Computed values

At the PBEsol level, CsCl-type RuTi shows an orientation-averaged linear thermal expansion coefficient α_L(300 K) of 6.397 ×10⁻⁶ K⁻¹, an average Grüneisen parameter at 300 K of 1.673, an isobaric heat capacity C_p at T = 300 K of 46.14 J/(mol K) and a S at 298.15 K of 52.34 J/(mol K).
According to PET-OMAD-S (machine-learned potential), B2 RhAl (under 3 GPa) has an orientation-averaged linear thermal expansion coefficient α_L(300 K) of 9.028 ×10⁻⁶ K⁻¹, an average Grüneisen parameter at 300 K of 1.934, an isobaric heat capacity C_p at T = 300 K of 45.06 J/(mol K) and a S at 298.15 K of 49.70 J/(mol K).
According to PET-OMAD-S (machine-learned potential), zinc-blende BeSe in F-43m has an orientation-averaged linear thermal expansion coefficient α_L(300 K) of 7.134 ×10⁻⁶ K⁻¹, an average Grüneisen parameter at 300 K of 0.837, an isobaric heat capacity C_p at T = 300 K of 39.68 J/(mol K) and a S at 298.15 K of 43.68 J/(mol K).
At the PBEsol level, Lu3TiH8 in Pm-3m shows an orientation-averaged linear thermal expansion coefficient α_L(300 K) of 5.746 ×10⁻⁶ K⁻¹, an average Grüneisen parameter at 300 K of 1.006, an isobaric heat capacity C_p at T = 300 K of 124.8 J/(mol K) and a S at 298.15 K of 157.2 J/(mol K).
According to LDA, Ba in Im-3m has an orientation-averaged linear thermal expansion coefficient α_L(300 K) of 13.07 ×10⁻⁶ K⁻¹, an average Grüneisen parameter at 300 K of 0.500, an isobaric heat capacity C_p at T = 300 K of 25.84 J/(mol K) and a S at 298.15 K of 62.30 J/(mol K). As measured, it has a linear thermal expansion coefficient of 18 10⁻⁶/K (350 K), a Grüneisen parameter of 0.9 (298 K, approximate), a heat capacity of 28 J/(mol K) (bcc, 298 K) and a standard entropy of 62.8 J/(mol K) (bcc, 298 K).
According to PBEsol, CsCl-type YCu has an orientation-averaged linear thermal expansion coefficient α_L(300 K) of 12.95 ×10⁻⁶ K⁻¹, an average Grüneisen parameter at 300 K of 1.467, an isobaric heat capacity C_p at T = 300 K of 50.36 J/(mol K) and a S at 298.15 K of 86.12 J/(mol K).
At the PBEsol level, rock-salt NbC shows an orientation-averaged linear thermal expansion coefficient α_L(300 K) of 5.603 ×10⁻⁶ K⁻¹, an average Grüneisen parameter at 300 K of 1.930, an isobaric heat capacity C_p at T = 300 K of 37.52 J/(mol K) and a S at 298.15 K of 35.14 J/(mol K). When it is measured, the linear thermal expansion coefficient is 6.84 10⁻⁶/K (face-centred cubic), the heat capacity is 36.8 J/(mol K) (298 K) and the standard entropy is 35.4 J/(mol K) (298 K).
At the PET-OMAD-S (machine-learned potential) level, Ir3Pt in Pm-3m shows an orientation-averaged linear thermal expansion coefficient α_L(300 K) of 7.725 ×10⁻⁶ K⁻¹, an average Grüneisen parameter at 300 K of 2.707, an isobaric heat capacity C_p at T = 300 K of 97.64 J/(mol K) and a S at 298.15 K of 142.08 J/(mol K). When Pt0.25Ir0.75 (alloy, Fm-3m) is measured, the linear thermal expansion coefficient is 7.38 10⁻⁶/K (295 to 378 K, push-rod dilatometry).
At the PET-OMAD-S (machine-learned potential) level, K5Na3S4 in P-43m shows an orientation-averaged linear thermal expansion coefficient α_L(300 K) of 29.99 ×10⁻⁶ K⁻¹, an average Grüneisen parameter at 300 K of 1.496, an isobaric heat capacity C_p at T = 300 K of 299.4 J/(mol K) and a S at 298.15 K of 457.0 J/(mol K).
According to PBEsol, zircon-type ScPO4 has an orientation-averaged linear thermal expansion coefficient α_L(300 K) of 5.381 ×10⁻⁶ K⁻¹, an in-plane (⊥ c) coefficient of linear thermal expansion at 300 K of 5.405 ×10⁻⁶ K⁻¹, a CTE ∥ c at 300 K of 5.333 ×10⁻⁶ K⁻¹, an average Grüneisen parameter at 300 K of 0.999, an isobaric heat capacity C_p at T = 300 K of 98.52 J/(mol K) and a S at 298.15 K of 83.76 J/(mol K). As measured, it has a linear thermal expansion coefficient of 5.5 10⁻⁶/K (zircon, 293 to 1473 K, average over axes, high-temperature XRD), a linear thermal expansion coefficient of 8.4 10⁻⁶/K (zircon, along c, 293 to 1473 K, high-temperature XRD) and a heat capacity of 93.05 J/(mol K) (298 K).
According to PBEsol, rock-salt ScAs in Fm-3m has an orientation-averaged linear thermal expansion coefficient α_L(300 K) of 10.38 ×10⁻⁶ K⁻¹, an average Grüneisen parameter at 300 K of 1.487, an isobaric heat capacity C_p at T = 300 K of 47.22 J/(mol K) and a S at 298.15 K of 59.38 J/(mol K).
At the PBEsol level, delta-WN shows an orientation-averaged linear thermal expansion coefficient α_L(300 K) of 8.140 ×10⁻⁶ K⁻¹, an in-plane (⊥ c) coefficient of linear thermal expansion at 300 K of 5.523 ×10⁻⁶ K⁻¹, a CTE ∥ c at 300 K of 13.37 ×10⁻⁶ K⁻¹, an average Grüneisen parameter at 300 K of 2.872, an isobaric heat capacity C_p at T = 300 K of 42.80 J/(mol K) and a S at 298.15 K of 47.56 J/(mol K).